tetragonal Co1 O3 P1 Sc1 Sr2 [P4/nmm] / r2SCAN meta-GGA / site moments (Co) 0.67 μB
orthorhombic Ce1 Mn1 O4 Rb1 [Imma] / r²SCAN+U / mean spins with what they induce (Mn) 4 μB
orthorhombic Ca1 O2 S2 Sr3 [Cmmm] / AM05 (remark: doubtful: the cell and its end members may not have kept one structure) / energy of mixing from Sr3CaO4 and Sr3CaS4 in the Cmmm structure 256.7 meV/atom
tetragonal Ag2 Ga1 In1 S4 [I-4] / r2SCAN meta-GGA / largest Pockels coefficient 3.97 pm/V / largest n3r 64.2 pm/V / largest n3r over the permittivity along the field 6.85 pm/V
hexagonal Ba1 H1 I1 O1 [P63mc] / LAK / energy of formation -2.12 eV/atom
germanium / LAK / isotropic shear modulus 46.0 GPa / isotropic Young's modulus 111 GPa / isotropic Poisson's ratio 0.204 / elastic constant C11 113 GPa / elastic constant C12 37.2 GPa / elastic constant C13 37.2 GPa; vs observed: shear modulus = 55 GPa (polycrystal, 298 K), Young's modulus = 131.6 GPa (isotropic aggregate from single-crystal elastic constants), Poisson's ratio = 0.279, C11 = 128.5 GPa, C12 = 47.9 GPa (single crystal, 293 K, ultrasonic)
monoclinic Ho1 N4 Sm1 Y2 [P2/m] / r²SCAN shifted to the HSE06 gap / refractive index at 589 nm (at 34° from a) 2.90 / refractive index at 589 nm (at 53° from c) 2.92 / refractive index at 589 nm (along b) 2.92
Lu2MgGe2 [P4/mbm] / HSE06 + spin-orbit coupling / undoped conductivity over relaxation time (300 K) 190 ×10¹⁸ per Ω m s / undoped conductivity over relaxation time (600 K) 190 ×10¹⁸ per Ω m s / undoped conductivity over relaxation time (900 K) 190 ×10¹⁸ per Ω m s
4H-silicon carbide [P63mc], C–vacancy defect pair (C_Si–v_Si) / HSE06 hybrid DFT (remark: C_Si–v_Si can rearrange into a lower defect; another spin is within 0.1 eV) / net spin moment (charge 0) 0 μB / net spin moment (charge -1) 3 μB / net spin moment (charge -2) 2 μB
trigonal Cl6 Cs1 Mg1 Ru1 [P312] / r²SCAN+rVV10 / field gradient Vzz (Cs) -8.91 ×10²¹ V/m² / field gradient's asymmetry (Cs) 0.01 / quadrupole coupling size (Cs) 0.739 MHz / highest NQR line (Cs) 0.158 MHz / field gradient Vzz (Mg) 0.23 ×10²¹ V/m² / field gradient's asymmetry (Mg) 0.49
hexagonal Ir3 Mo1 [P63/mmc] / DFT (PBEsol) / calculated band gap 0.00 eV
hexagonal Na1 Nb1 O2 [P63/mmc], T/K = 300 / r2SCAN meta-GGA / median speed (heat carriers along the best direction) 3.4 km/s / median lifetime (heat carriers along the best direction) 9.8 ps
rhombohedral Hf4 K1 N5 [R-3m], spin-orbit: if heavy / the Boltzmann equation for a metal (on r²SCAN's electron-phonon coupling, with PBEsol's spin-orbit correction) / phonon-limited resistivity at 300 K in r2SCAN, with any correction for spin-orbit coupling 81.36 μΩ cm / phonon-limited resistivity at 300 K along the best direction 55.47 μΩ cm / ratio of the highest to the lowest resistivity by direction 22.10 / mean free path of electrons at 300 K in r2SCAN, with any correction for spin-orbit coupling 3.7 nm / Drude lifetime of the electrons at 300 K in r2SCAN, with any correction for spin-orbit coupling 5.6 fs / resistivity at 300 K of a square wire 8 nm wide in r2SCAN, with any correction for spin-orbit coupling 69.6 μΩ cm
orthorhombic Ag3 La2 [Fdd2] / r2SCAN meta-GGA / plasma frequency 2.17 eV / rms Fermi velocity 2.07 ×10⁵ m/s / resistivity times mean free path 23.5 ×10⁻¹⁶ Ω m² / lowest plasma frequency 1.99 eV / highest plasma frequency 2.47 eV / resistivity times mean free path along best axis 19.1 ×10⁻¹⁶ Ω m²
RhSF [P3m1], F vacancy / r²SCAN+rVV10 with HSE06 band edges (remark: further charges may be stable) / unpaired electrons (charge 0) 1 / unpaired electrons (charge -1) 0.00
hexagonal C1 Lu2 Te1 [P63/mmc] / r2SCAN meta-GGA / interband ε2 (3 eV) 6.4 / interband ε2 (5 eV) 11
triclinic (H3O)C2O2Cl3·5H2O [P-1] / r²SCAN+rVV10 / hole mass (along [110]) 15 m_e / hole mass (at 2° from [1−10]) 26 m_e
rhombohedral Cu2 Ir3 [R-3m] / r2SCAN meta-GGA / energy of formation 0.07 eV/atom
amorphous Sb29Ge17Te54 / r²SCAN+rVV10 (remark: a learned potential made the glass) / density 5.784 g/cm³ / Young's modulus 24.105 GPa / mean coordination 2.830 / mean bond length 2.844 Å / formation energy 0.026 eV/atom
monoclinic Ag1 Cl3 Pd1 [C2/m] / HSE06 hybrid DFT / calculated least direct gap 2.01 eV / calculated band gap with spin-orbit coupling 1.98 eV
monoclinic Cu1 Hf3 Si3 [C2/m] / r2SCAN meta-GGA (remark: metallic, and in good metals electrons carry most of the heat) / bulk over shear modulus 1.60 / longitudinal sound speed 5.44 km/s / transverse sound speed 3.18 km/s / mean sound speed 3.53 km/s / Debye temperature 416 K / minimum lattice thermal conductivity 1.0 W/(m K)
monoclinic At3 Sc1 [C2/m] / HSE06 hybrid DFT / calculated layer band gap 2.71 eV
monoclinic Cu3 Fe1 Na4 O8 [P2/m] / r²SCANh (remark: the magnetic order is undecided) / net moment 0.00 μB/atom
monoclinic strontium carbide [C2/m], at the lattice parameters of CaC2 / DD-r²SCANH / calculated band gap 3.83 eV